Formula  Symmetry  System  Functional  Remark  Volume [Å³ per atom]  experiment
Ba4Sr6NiPd  Pmmm  -  PBEsol  -  46.8  -
MgIr2Ga2  P4/mbm  -  OFR2  -  14.9  -
B2 Ga1 N2 P1  P3m1, #156  -  r2SCAN  -  9.8  -
EuCu4P3  P4/mmm  -  r2SCAN  -  14.9  volume 15.31 Å³/atom (293 K, diffraction)
tungsten(VI) oxide  P212121, #19  -  r2SCAN  -  13.3  WO3 (P21/c): volume 13.22 Å³/atom (diffraction)
In2 Lu6 O1  Fm-3m, #225  -  MACE-MPA-0 (machine-learned potential)  -  23.6  -
As1 Fe1 Ni1  P4/nmm, #129  -  r2SCAN  -  12.9  -
As1 Sc3 Se2  Immm, #71  -  r2SCAN  -  20.5  -
Co1 Fe2 Ni1  R3m, #160  -  EAM (force field)  -  11.3  -
Al5 Co2 Zr3  P4/mbm, #127  -  r2SCAN  -  16.1  -
Cd3Ta2O8  C2/c  -  r2SCAN  -  13.8  -
Co2 Ga1 V1  Fm-3m, #225  -  HSEsol  -  11.5  volume 12.08 Å³/atom (diffraction)
AuAsS  Pnma  -  PET-OMAD-S (machine-learned potential)  -  22.4  -
Cr1 V3  Immm, #71  -  HISS  doubtful: it relaxed to a cell whose proportions differ from the given one's by over 8%  12.4  -
F1 Ga1 S1  R3m, #160  at 6 GPa  rVV10  -  17.3  -
Bi1 O6 Pb2 Sc1  Fm-3m, #225  -  r2SCAN  -  14.2  -
Ta2Ni9Cu  P4/mmm  -  r2SCAN  -  11.6  -
Pt1 Rh2 W1  Amm2, #38  -  r2SCAN  -  14.4  -
As1 Ba10 P5  Amm2, #38  -  PBEsol  -  34.7  -
Ge1 Zn2  Fm-3m, #225  -  r2SCAN  -  17.7  -
C5H9NO3S  P212121, #19  -  r2SCAN+rVV10  -  8.9  volume 9.76 Å³/atom (298 K, diffraction)
SnGe2  P-3m1  +1% biaxial strain in the (0001) plane  LDA  -  25.9  -
Ge1 Se1 Sn1 Te1  R3m, #160  -  mBEEF  -  27.2  -
Bi2CoMnO6  C2/c  -  r2SCAN+U  -  11.9  -
Au1 Cu1 In1 Pd1  Pmmm, #47  -  PET-OMat-S (machine-learned potential)  -  16.5  -
Ni1 S6 Ti3  R-3, #148  -  r2SCAN  -  16.9  volume 16.95 Å³/atom (diffraction)
Al1 Ga1 S2 Te1  Imm2, #44  1 + 1 superlattice  r2SCAN+rVV10  -  25.2  -
Bi3 Co1 Mn1  Cmmm, #65  -  PBEsol  -  22.8  -
Co1 Cu2 La2 Ni1 Si4  P21/m, #11  2 + 2 superlattice  r2SCAN  -  16.5  -
Al1 B8 Ti3  P6/mmm, #191  -  r2SCAN  -  8.5  -
B1 Hf5 N3  R-3m, #166  -  r2SCAN  -  13.4  -
Al2 Se5  I4/m, #87  -  PBEsol  -  23.6  -